Q: What does r2SCAN+rVV10 give for C10H9Cl2HgN3 in P-1?
A: The energy above hull is 244 meV/atom, the cohesive energy is 4.75 eV/atom, the density is 2.63 g/cm³ and the formation energy with spin-orbit coupling is -0.117 eV/atom.

As measured, unstrained SiO2 (P42/mnm) has an optical gap of 8.75 eV (single crystal, 290 K, optical absorption threshold).
Q: What does HSE06 give for SiO2 in I41/amd (-0.5% uniaxial strain along [100])?
A: The calculated smallest direct gap is 7.488 eV.

Q: What does r2SCAN+U give for K2CoSi4O10 in P-1?
A: The mean Bader basin volume (K) is 20.2 Å³, the mean Bader basin volume (Co) is 11.4 Å³, the mean Bader basin volume (Si) is 2.8 Å³ and the mean Bader basin volume (O) is 17.5 Å³.

Experimentally, W (Im-3m) has a bulk modulus of 323.2 GPa (298 K, isothermal).
Q: What does PBE give for W?
A: The bulk modulus is 306 GPa.

Q: What does r2SCAN give for Ba3WO6 in P2_1/c?
A: The formation energy is -2.92 eV per atom.

Q: What does HSE06 give for O vacancy in amorphous La2Hf2O7 (mean over sites) (remark: this method missed its lab check; a learned potential made the glass; only 2 of 6 sites gave a value)?
A: The vertical level above valence band (charge 0 to -1) is 5.19 eV and the vertical level below conduction band (charge 0 to -1) is 0.18 eV.

Q: What does PBEsol+DMFT at 600 K with a fixed double counting, paramagnetic give for Fe4CoSiB2 in I4/mcm?
A: The paramagnet's gap by DMFT is 0.0 eV, the mass enhancement by DMFT is 2.39, the electronic heat capacity coefficient γ by DMFT, per formula unit is 55.4 mJ/(mol K²), the largest instantaneous local moment along one axis by DMFT is 1.95 μB and the paramagnet's largest lasting local moment along one axis by DMFT is 0.97 μB.

Q: What does r2SCAN give for CuAsO2 in C2 (remark: signs depend on the cell's orientation)?
A: The piezoelectric stress coefficient (e34) is -0.03 C/m² and the piezoelectric stress coefficient (e36) is -0.03 C/m².

Task: estimate the rev-vdW-DF2 result for Ca11Bi2O11 in I4/mmm.
Answer: calculated band gap 0.00 eV

Q: What does r2SCAN+rVV10 with HSE06 band edges give for Ni on Bi's site in Bi2Se3 in C2/m (site 4i at 0.02 0 0.29)?
A: The unpaired electrons (charge +1) is 0.00, the unpaired electrons (charge 0) is 1 and the unpaired electrons (charge -1) is 2.

Q: What does r2SCAN shifted to the HSE06 gap give for In2SiF6 in Fm-3m?
A: The refractive index at long wavelengths is 1.72, the electronic permittivity is 2.96, the refractive index at 589 nm is 1.77, the Abbe number is 21, the onset of direct absorption at 1 per μm is 4.70 eV and the calculated onset above band gap is 0.01 eV.

Q: What does r2SCAN+rVV10 give for a random substitutional alloy of Bi2S1.5Se1.5 in Pnma?
A: The mixing energy is 7.8 meV/atom, the interaction parameter is 0.052 eV per shared site, the density is 7.23 g/cm³ and the volume above Vegard's law is 0.4 %.

Task: estimate the PET-OMat-S (machine-learned potential) result for GaAl2Sb3 in I-4m2 (at 1 GPa).
Answer: volume 29.6 Å³ per atom

Q: What does r2SCAN give for BiAlRhO6 in P-31c?
A: The vibrational free energy (50 K) is 71 meV/atom, the vibrational free energy (100 K) is 70 meV/atom, the vibrational free energy (200 K) is 62 meV/atom, the vibrational free energy (298 K) is 48 meV/atom, the vibrational free energy (600 K) is -30 meV/atom and the vibrational free energy (1000 K) is -189 meV/atom.

Task: estimate the r2SCAN with HSE06 band edges result for Ge on the Ga site in BaGa2Ge2O8 in P2_1/c (site 4e at 0.07 0.69 0.06, in the growth that favours it most).
Answer: formation energy with Fermi level in mid gap -0.75 eV

Task: estimate the r2SCAN result for the (1 0 1) Ba5AgZn4 surface in P4/mmm (11.8 Å film).
Answer: density of states within about 0.2 eV of the Fermi level 0.844 states/eV per atom